Compound & Space group & Case & Theory & Magnetization M [Bohr magnetons per atom] & lab value \\
\hline
SrSeS2 & P-421m & - & r²SCAN+rVV10 & 0.0 & - \\
Cu4In2GaAlS8 & P-4 & - & r²SCAN & 0.0 & - \\
Hg$_2$Cs$_6$Cl & #14 & - & r²SCAN & 0.0 & - \\
Ga$_5$RhRu$_4$ & #123 & - & r²SCAN & 0.0 & - \\
GaMnGe & #129 & +3.6% (001) biaxial strain, out-of-plane dimension fixed & WC & 0.6 & unstrained GaMnGe (P4/nmm): net moment = 0.553 μB/atom (at 4.2 K, from the saturation magnetisation) \\
CuLa$_6$Sb$_2$ & #189 & - & r²SCAN+rVV10 & 0.3 & - \\
Co$_3$TiH & #221 & - & r²SCAN & 0.4 & - \\
MnBaCsS$_4$ & #11 & - & r²SCAN+rVV10 & 0.3 & - \\
CsBe2NpCl8 & R-3 & - & r²SCAN+rVV10 & 0.3 & - \\
GdOI & #129 & - & r²SCAN+rVV10 & 0.0 & - \\
NiPb$_2$F$_6$ & #164 & - & r²SCAN & 0.2 & - \\
NbPd3Te3 & P21/m & - & r²SCAN+rVV10 & 0.0 & - \\
V$_4$CuO$_{11}$ & #8 & - & r²SCAN & 0.1 & - \\
SnZnCu$_2$SeS$_3$ & #1 & - & r²SCAN & 0.0 & - \\
Ba2FeWO6 & Immm & - & r²SCAN+U & 0.0 & - \\
shandite-type Sn$_2$Co$_3$S$_2$ & - & - & r²SCAN+D3 & 0.1 & saturation moment per atom = 0.124 μB (shandite, single crystal) \\